r2SCAN+rVV10 gives TiAt2 (space group P-3m1) an in-plane (ab) electron effective mass of 2.2 m₀ and an effective mass of electrons along the crystallographic c axis of 6.5 m₀.
r2SCAN meta-GGA gives D019 ZrNi3 (space group P63/mmc) (remark: without LO-TO splitting) a highest phonon wavenumber at q = 0 (without LO–TO splitting) of 263 cm^-1.
r2SCAN+U predicts that Ca6 Mn8 O23 Sr2 (space group Pmm2) has an electric field gradient V_zz at Sr of 7.33 ×10²¹ V/m², an EFG asymmetry parameter η at the Sr site of 0.44, an unsigned quadrupole coupling constant (QCC) of Sr of 54.0 MHz and a highest-frequency Sr NQR line of 8.87 MHz.
B3PW91 predicts that Be2 Mg1 S4 Zn1 (space group P-42m) has a softest optical mode frequency at q = 0 (negative if unstable) of 118.0 cm^-1.
r2SCAN meta-GGA predicts that La1 Pd7 Zn5 (space group Imm2) has a resistivity–mean free path product along the worst axis of 20.3 ×10⁻¹⁶ Ω m².
DFT-LDA gives RbCaF3 (space group P4/mbm) a volume per atom of 16.3 Å3/atom. In the lab, RbCaF3 (Pm-3m) shows a volume of 17.56 Å³/atom (diffraction).
r2SCAN meta-GGA gives In1 Y1 Zn1 (space group Imm2) an unsigned quadrupole coupling constant (QCC) of In of 207 MHz and a highest-frequency In NQR line of 34.4 MHz.
PET-OMAD-S (machine-learned potential) predicts that Hg1 Te1 (space group P3_221) has a softest optical mode frequency at q = 0 (negative if unstable) of 18.17 cm^-1.
HSE06 hybrid DFT gives TiNi2As2 (space group P-3m1) a volume per atom of 14.7 Å3/atom.
r2SCAN+rVV10 gives monolayer WSi2N4 on Tl(0001) a work of adhesion W_adh for rigid separation of 0.322 J/m^2, a sheet-to-surface distance of 3.433 Å, a WF of the contact of 3.585 eV and a ΔE_vac on adding the sheet of -0.322 eV.
r2SCAN meta-GGA gives Al1 Co4 Ga1 La2 (space group P-3m1) a CIE L* of 78, a redness (a*) of 3, a yellowness (b*) of 8 and a colour coordinate C* (CIELAB) of 9.
r2SCAN meta-GGA gives ScNi4Si2 (space group P42/mnm) (remark: metallic, and in good metals electrons carry most of the heat) a Pugh ratio (K/G) of 2.52, a longitudinal sound velocity of 6.56 km/s, a transverse sound velocity of 3.34 km/s, a mean sound speed of 3.75 km/s, a Debye temperature of 481 K and a minimum lattice contribution to the thermal conductivity of 1.4 W m-1 K-1.
r2SCAN meta-GGA gives Ag1 F6 Pt1 (space group P-1) a theoretical band gap of 0.33 eV.
HSE06 hybrid DFT predicts that the chlorine-hydrogen pair (Cl_Se–H_i) in cubic ZnSe (remark: shallow levels aren't counted) has a q_min (most negative stable charge) of 0 e.
PET-OMat-S (machine-learned potential) gives Al1 Pd1 Ta1 (space group I4mm) a softest optical mode frequency at q = 0 (negative if unstable) of 115.3 cm^-1.
r2SCAN meta-GGA gives C5 Ta6 (space group C2/m) a theoretical energy gap including spin-orbit interaction of 0.00 eV.
r2SCAN+rVV10 with HSE06 band edges gives a europium-for-zinc substitution in Se1 Te3 Zn4 (space group P-43m) a charge-state transition level (+1/0) referenced to the VBM of 0.21 eV and a charge-state transition level (+1/0) under the CBM of 1.87 eV.
r2SCAN meta-GGA predicts that O2 S1 Sm2 (space group P-3m1) (remark: 4f levels left out) has a dE_g/dP of 18.5 meV/GPa, a theoretical band gap volume deformation potential of -2.25 eV, a theoretical dE_g^dir/d ln V of -3.37 eV and a hydrostatic bulk modulus of 122 GPa.
r2SCAN+rVV10 with HSE06 band edges gives a nitrogen-for-selenium substitution in chalcopyrite AgInSe2 (space group I-42d) (under the most favorable growth conditions for the defect) a formation energy (E_F = E_g/2) of 3.30 eV.
r2SCAN meta-GGA gives Al1 Ru1 Y1 (space group Pnma) a wavelength of the dip in R(λ) of 630 nm and a reflectance at the dip minimum of 58 %.
Meep, on r2SCAN+U predicts that orthorhombic perovskite TbFeO3 (gap: own, wavelength: 365, period: 100, width: 30, height: 150) has an ER of the wire-grid polarizer (WGP) at 365 nm of 5.9 dB and a WGP transmittance at 365 nm of 84 %.
r2SCAN with the coupling to phonons gives Mo2Si2P5 (space group R3m) (spin-orbit: if heavy) a r2SCAN electronic specific heat coefficient γ, including any spin-orbit correction of 2.55 mJ/(mol K²).
r2SCAN+U predicts that F9 O3 V4 (space group P1) has an E_hull of 3 meV atom⁻¹ and a density ρ of 3.50 g/cm3.
r2SCAN + SOC gives Ac1 Cd2 F8 K1 (space group I-4m2) a SOC-induced valence-band spin splitting of 37 meV, a spin-splitting parameter α of the valence band of 0.24 eV Å and a conduction-band spin splitting of 0.00 meV.
DFT (PBEsol) predicts that Cu2 Mg1 Ta1 (space group Pmmm) has a softest optical mode frequency at q = 0 (negative if unstable) of 138.4 cm^-1, an electron-phonon coupling constant λ of 0.539 and an electron mean free path (EMFP) at 300 K of 6.640 nm.
r2SCAN+U predicts that Br2 Cl2 Li2 V1 (space group Cmmm) has a formation energy per atom of -1.69 eV per atom.
r2SCAN meta-GGA gives As1 Cu1 Hf1 Si1 (space group P4/nmm) an unsigned quadrupole coupling constant (QCC) of Cu of 9.03 MHz, a highest-frequency Cu NQR line of 4.52 MHz, an electric field gradient V_zz at Si of -5.27 ×10²¹ V/m², an EFG asymmetry parameter η at the Si site of 0.00, an electric field gradient V_zz at As of 11.2 ×10²¹ V/m² and an EFG asymmetry parameter η at the As site of 0.00.
HSE06 hybrid DFT predicts that F5 Ga1 Rb2 (space group P4/mmm) has a softest optical mode frequency at q = 0 (negative if unstable) of 57.88 cm^-1.
r2SCAN+U and HSE06 predicts that AlMoF6 (space group Fm-3m) (remark: has imaginary modes) has a clamped-ion dielectric permittivity ε(∞) of 2.04, a refractive index of 1.43, a Δn of 0.000, a sub-gap reflectivity R of 0.031, an electronic dipole polarizability of 7.06 Å³ per formula unit and a wavenumber of the highest-lying longitudinal polar phonon of 747 cm^-1.
r2SCAN meta-GGA gives Na2ZnS2 (space group Ibam) a modulus of rigidity of 15.8 GPa, a modulus of elasticity of 41.4 GPa, a Poisson ratio of 0.31, a density ρ of 2.80 g/cm3, a hydrostatic bulk modulus of 35.2 GPa and a universal elastic anisotropy index of 0.23.
r2SCAN+U+rVV10 gives As1 Co1 O4 (space group C2/m) a formation energy per atom of -1.25 eV per atom.
r2SCAN meta-GGA gives O16 Se1 Sr2 Te1 V4 (space group C2/m) a theoretical band gap of 1.65 eV.